Simulation summary

crystal & symmetry & case & experiment & method & remark & result \\
\hline
KMnVCl6 & P312 & - & - & r²SCAN+U+rVV10 & - & energy of formation -1.7 eV/atom \\
YIrGa & Pnma & - & - & r2SCAN & - & states at the Fermi level per eV per atom of its element (Y 4d) 0.71; states at the Fermi level per eV per atom of its element (Ir 5d) 0.43; states at the Fermi level per eV per atom of its element (Ga 4s) 0.028; states at the Fermi level per eV per atom of its element (Ga 4p) 0.69 \\
CaNp2Cl8 & C2/m & - & - & r²SCAN+rVV10 & - & calculated least direct gap 1.88 eV; calculated band gap with spin-orbit coupling 1.66 eV \\
LaTeBr & P4/nmm & - & - & r2SCAN & - & lowest optical phonon at the zone centre (negative if imaginary) 60.24 cm⁻¹; mean lattice thermal conductivity at 300 K 2.372 W/(m K); lattice thermal conductivity across the c axis at 300 K 2.506 W/(m K); lattice thermal conductivity along the c axis at 300 K 2.104 W/(m K); mean lattice thermal conductivity at 300 K with a single isotope of each element 2.391 W/(m K) \\
Ba8Bi4O17 & Cm & - & - & r²SCAN+rVV10 & - & volume 18 Å³/atom \\
ZnGaAlSe4 & I-4 & holes & - & r²SCAN with spin–orbit coupling & - & highest power factor over relaxation time (300 K) 11 ×10¹⁰ W/(m K² s); highest power factor over relaxation time (600 K) 35 ×10¹⁰ W/(m K² s); highest power factor over relaxation time (900 K) 56 ×10¹⁰ W/(m K² s) \\
beta-zinc diphosphide & P2_1/c & silicon substitutional on phosphorus, Wyckoff 4e, x = 0.08, y = 0.74, z = 0.89 & - & HSE06 & - & transition level above valence band (+1/0) 0.32 eV; transition level below conduction band (+1/0) 1.11 eV; transition level above valence band (0/-1) 0.91 eV; transition level below conduction band (0/-1) 0.53 eV \\
KAgScCl6 & C2 & - & - & r²SCAN+rVV10 & - & energy above hull 43 meV/atom; cohesive energy 3.61 eV/atom; density 2.69 g/cm³ \\
Na2TlPS4 & I-42m & - & - & HSE06 & - & calculated smallest direct gap 3.905 eV \\
Ag2HgGeS4 & Pc & Li on Hg's site, in the growth that favours it most & - & r²SCAN with HSE06 band edges & further charges may be stable & formation energy with Fermi level at valence band top (charge -1) 0.83 eV \\
SrIr2PdGa4 & R-3m & - & - & r2SCAN & - & unscreened plasma energy of free electrons 4.66 eV; least unscreened plasma energy over polarisations 1.97 eV; lowest plasmon 14.53 eV; plasmonic quality −ε1/ε2 at 633 nm 0.48; sunlight absorbed by an opaque piece 41 %; daylight through a 10 nm film 32 % \\
SrMgPt2Ga & I-4m2 & - & - & r2SCAN & - & width of hyperbolic range 0.00 eV; mean interband ε2 from 800 to 2500 nm 28 \\
NiCuF6 & R-3 & - & - & MACE-MPA-0 (machine-learned potential) & - & bulk modulus 34 GPa \\
a-(La2O3)0.242(TiO2)0.46(SiO2)0.298 & - & - & - & r²SCAN+rVV10 & a learned potential made the glass; this method failed its lab check; its conductivities tend to be low & Allen-Feldman thermal conductivity (100 K) 0.385 W/(m K); Allen-Feldman thermal conductivity (150 K) 0.526 W/(m K); Allen-Feldman thermal conductivity (200 K) 0.624 W/(m K); Allen-Feldman thermal conductivity (250 K) 0.694 W/(m K); Allen-Feldman thermal conductivity (400 K) 0.808 W/(m K); Allen-Feldman thermal conductivity (500 K) 0.845 W/(m K) \\
Mo3Se4S2 & P3m1 & - & - & r²SCAN with spin–orbit coupling & The undoped crystal's own electrons and holes change the coefficient by 10 μV/K or more up to 10¹⁸ per cm³ at 600 K and up to 10¹⁹ at 900 K, and the second set's often at heavier doping and lower temperature too. Those values, of which some even have their sign reversed, hang on the gap, and on giving electrons and holes the same relaxation time. r2SCAN usually makes a gap too narrow. HSE06 gives these bands a gap of 0.83 eV & undoped Seebeck coefficient (a, 300 K) -420 μV/K; undoped Seebeck coefficient (a, 600 K) -194 μV/K; undoped Seebeck coefficient (a, 900 K) -114 μV/K; undoped Seebeck coefficient (c, 300 K) 1012 μV/K; undoped Seebeck coefficient (c, 600 K) 608 μV/K; undoped Seebeck coefficient (c, 900 K) 513 μV/K \\
SrLaVO4 & Cc & - & - & r²SCAN+U & - & largest spin moment within a sphere 1.42 μB; best other order less best altermagnet -19 meV per magnetic atom \\
Ti2Ga & P6_3/mmc & - & volume = 16.15 Å³/atom (diffraction) & rev-vdW-DF2 & - & volume 16 Å³/atom \\
Zn2Ge2AsP3 & C2 & - & - & HSE06 with spin–orbit coupling & - & undoped conductivity over relaxation time (best conducting, 900 K) 0.00021 ×10¹⁸ per Ω m s; undoped conductivity over relaxation time (second, 900 K) 0.00019 ×10¹⁸ per Ω m s; undoped conductivity over relaxation time (third, 900 K) 0.00019 ×10¹⁸ per Ω m s \\
L12 Pt3Ag & Pm-3m & yttrium substitutional on silver, Y doping level: 12.5% & - & optB88-vdW & - & density of states within about 0.4 eV of the Fermi level 0.919 states/eV per atom \\
iron(III) selenite (Fe2(SeO3)3) & P6_3/m & at T = 300 K & - & r²SCAN+U & - & cubic forces at classical thermal displacements percent of harmonic 16; four phonon percent of heat carrying phonons scattering 12; tunnelling percent of conductivity 11 \\
BaCu3Si2 & C2/m & - & - & r2SCAN & - & plasma frequency 4.12 eV; rms Fermi velocity 5.27 ×10⁵ m/s; resistivity times mean free path 16.4 ×10⁻¹⁶ Ω m²; lowest plasma frequency 2.59 eV; highest plasma frequency 5.76 eV; resistivity times mean free path along best axis 8.90 ×10⁻¹⁶ Ω m² \\
film of Se(10-10) on Ag3AsS4(110) & - & - & - & r²SCAN+rVV10 & - & work of separation 0.24 J/m²; shortest distance across 2.76 Å; interface dipole -0.48 eV \\
LaTiN2 (101) & Pmmn & - & - & r2SCAN & - & surface energy 1.4 J/m2 \\
Mg6SnO8 & Fm-3m & - & - & rSCAN & - & calculated smallest direct gap 4.626 eV \\
Y2Rh5Zn2Sn & P4/mbm & - & - & r2SCAN & - & reflectance (450 nm) 47 %; reflectance (550 nm) 53 %; reflectance (633 nm) 58 %; reflectance (650 nm) 58 % \\
Hf3Ru4Ge & Pmmm & - & - & r2SCAN & - & resistivity times mean free path along worst axis 114 ×10⁻¹⁶ Ω m² \\
rock-salt magnesium selenide (311) & Fm-3m & terminated by a half-occupied layer of Se over Mg & - & r2SCAN & - & surface energy 0.7 J/m2 \\
YTa2B6 & P6/mmm & - & - & r2SCAN & metallic, and in good metals electrons carry most of the heat & bulk over shear modulus 1.23; longitudinal sound speed 7.50 km/s; transverse sound speed 4.69 km/s; mean sound speed 5.16 km/s; Debye temperature 716 K; minimum lattice thermal conductivity 2.0 W/(m K) \\
film of Mo3Al2C(110) on Th(111), fit 4 & - & - & - & r²SCAN+rVV10 & - & work of separation 3.07 J/m²; shortest distance across 2.38 Å; contact potential 0.843 eV \\
HfPdAgIn (110) & F-43m & 11.6 Å thick film & - & r2SCAN & - & surface energy 1.4 J/m2 \\
a-Sc40O60 (at.%) & - & carbon interstitial, mean of the sampled sites, Fermi energy at the valence band edge, relative to graphitic carbon & - & r2SCAN & the same calculation in HSE06 failed its lab check; a learned potential made the glass & formation energy (charge -2) 10.04 eV; formation energy (charge -3) 13.64 eV; formation energy (charge -4) 16.58 eV \\
Ti5WAl2 & I4/mmm & - & - & r2SCAN & - & net moment 0.0 μB/atom \\